Within r²SCAN+rVV10 with HSE06 band edges, tetragonal InGaSb2(100) [zincblende (110)] on a hexagonal tungsten diselenide (0001) substrate is found to have a VBO (InGaSb2 − WSe2) of 0.66 eV and a CBO (InGaSb2 − WSe2) of -0.64 eV.

Within r2SCAN, AlNZr6 [R-3] is found to have a volume per atom of 20.0 Å^3/atom.

CoRuSnZr [F-43m] was studied in r2SCAN, where its abs(m_spin) on Co (SOC) equals 1.47 μ_B and its abs(m_spin) on Ru (SOC) equals 0.21 μ_B.

Within r2SCAN, Cr2MnV3 [P4/mmm] is found to have an elastic constant C11 of 251 GPa, an elastic constant C12 of 34.3 GPa, an elastic constant C13 of 52.0 GPa, an elastic constant C33 of 261 GPa, an elastic constant C44 of 45.6 GPa and an elastic constant C66 of 53.1 GPa.

Mg2MnS6Sc2 [C2/m] was studied in r2SCAN, where its density of states effective mass for electrons equals 0.93 m_0, its 300 K effective density of conduction-band states NC equals 2.3e+19 cm^-3, its separation between the lowest conduction band and the next one of the same spin equals 0.32 eV, its hole mass equals 3.7 m_0, its valence-band density-of-states effective mass equals 4.0 m_0 and its effective valence band density of states (300 K) equals 2e+20 cm^-3.

Within r²SCAN+rVV10, BaCdP2Yb [Cmc21] is found to have an ε″ (interband, 0.5 eV) of 11, an ε″ (interband, 0.75 eV) of 8.5, an ε″ (interband, 1 eV) of 5.0, an ε″ (interband, 1.25 eV) of 4.0, an ε″ (interband, 1.5 eV) of 2.6 and an ε″ (interband, 2 eV) of 3.3.

BiClTe [P3m1] was studied in r²SCAN shifted to the HSE06 gap+SOC, where its computed offset of the absorption onset above the band gap equals 0.08 eV, its energy at which direct absorption first reaches 10 per micrometre equals 1.64 eV, its 589 nm absorption coefficient due to k-conserving transitions equals 20 per μm and its η_max of an ideal 0.5 μm thick solar cell (direct transitions only) equals 28.1 %.

Within r²SCAN with HSE06 band edges, Fe on Al's site in Ca3Al2O6 [I4/mmm] (in the growth that favours it most) is found to have a formation energy in the -1 charge state with the Fermi level at the valence band maximum of 3.08 eV, a formation energy in the -2 charge state with the Fermi level at the valence band maximum of 6.87 eV and a formation energy in the -3 charge state with the Fermi level at the valence band maximum of 11.10 eV.

C5H16ClN2O4PPd [P-1] was studied in r²SCAN+rVV10, where its E above hull equals 131 meV/atom, its cohesive energy (E_coh) equals 4.13 eV atom⁻¹ and its ρ_calc equals 2.04 g/cm^3.

CS14 [R-3m] (+3% biaxial strain in the (0001) plane) was studied in HSE06+D3, where its electron effective mass m* equals 0.71 m_0.

Within HSE06, Ni4P4Ti2Zr [Pm] is found to have a computed Eg of 0.00 eV.

Within r²SCAN+rVV10 shifted to the HSE06 gap, BeCl4InNa [P21/m] is found to have a refractive index at 589 nm in a direction 5° from the a axis of 1.87, a refractive index for 589 nm light polarised parallel to the b-axis of 1.90 and a refractive index (589 nm, nearly ⊥ ab plane) of 1.92.

hexagonal B2Mg was studied in r²SCAN+D3, where its formation energy per atom equals -0.21 eV atom⁻¹. When B2Mg (P6/mmm) is measured, the formation enthalpy is -55.66 kJ/mol (calorimetry).

The (001) surface of MgZn2F6 [P42/mnm] (ending in ZnF2 over MgF2) was studied in r2SCAN, where its surface formation energy equals 0.85 J m-2.

Within PET-MAD-S 1.6+D3(BJ) (machine-learned potential), Cs2SeN2 [R-3m] is found to have a modulus of rigidity (Hill average) of 9.37 GPa, a Hill-averaged Young's modulus of 23.27 GPa, an elastic stiffness c11 of 28.04 GPa, an elastic stiffness c12 of 9.35 GPa, an elastic stiffness c13 of 5.64 GPa and an elastic stiffness c33 of 38.69 GPa.

La2Pd3CuSi4 [P-4m2] was studied in r2SCAN, where its Vzz(La) equals 4.46 ×10²¹ V/m², its EFG asymmetry parameter η at the La site equals 0.40, its La quadrupolar coupling constant CQ (absolute value) equals 22.2 MHz, its highest La NQR frequency equals 4.69 MHz, its Vzz(Cu) equals -0.83 ×10²¹ V/m² and its EFG asymmetry parameter η at the Cu site equals 0.00.